Simulation summary

compound	symmetry	method	remark	result	observed
CdI2-type GeS₂	-	vdW-DF-cx	-	ρ 3.88 g/cc; energy above the convex hull of competing phases 60 meV atom⁻¹	GeS2 (phase not stated): density 2.94 g/cm³ (287 K)
α-AgSO₄	C2/c	r2SCAN shifted to the HSE06 gap	-	refractive index n_b at 589 nm 2.60; index of refraction at 589 nm for light polarized perpendicular to the ab-plane 2.88; refractive index along the a axis at 589 nm 9.10	-
Tl2SnAs2Se6	P-3	r2SCAN+rVV10	-	As–Se nearest-neighbor distance 2.40 Å; Sn–Se nearest-neighbor distance 2.71 Å; Tl–Se nearest-neighbor distance 3.25 Å	-
Ga4AlP3NSb	Cm	PET-MAD-S 1.6 (machine-learned potential)	doubtful: the cell and its end members may not have kept one structure	mixing enthalpy with respect to Imm2 Ga₄AlP₄Sb and Imm2 Ga₄AlN₄Sb 60.08 meV atom⁻¹	-
Ca3Ni3PdO8	R-3m	r2SCAN+U	-	in-plane electron effective mass m*_ab 0.92 m0; electron effective mass m_e* along the c direction 1.2 m0	-
monoclinic TlHP₂O₇	P2₁/c	r2SCAN	-	V/N 12.9 Å³ per atom	volume 12.65 Å³/atom (295 K, diffraction)
CdAl2	Fm-3m	SOGGA	-	wavenumber of the lowest-lying optical phonon at the Brillouin zone centre (negative if imaginary) 207.3 1/cm	-
tetragonal Hg₅S₂Te₃	I4̄m2	LDA	-	shear modulus (VRH average) 13.10 GPa; Hill-averaged Young's modulus 36.30 GPa; C11 79.69 GPa; C12 33.01 GPa; C13 46.71 GPa; C33 61.87 GPa	-
orthorhombic LaScNi₂	Amm2	r2SCAN	-	bulk modulus K 72 GPa	-
gamma-LiV₂O₅	-	r2SCAN+U	-	V_zz at the Li nucleus -0.177 ×10²¹ V/m²; Li quadrupolar asymmetry parameter η_Q 0.65; unsigned quadrupole coupling constant (QCC) of Li 0.171 MHz; highest zero-field quadrupole resonance frequency of the Li nuclei 0.091 MHz	-
trigonal KAgFe₂Cl₈	P3̄m1	r2SCAN+U+rVV10	-	Fe–Cl nearest-neighbor distance 2.18 Å; Ag–Cl nearest-neighbor distance 2.69 Å; K–Cl nearest-neighbor distance 3.17 Å	-
monoclinic Li₂TiOS₂	P2₁/c	HSE06	-	theoretical E_gap 3.33 eV	-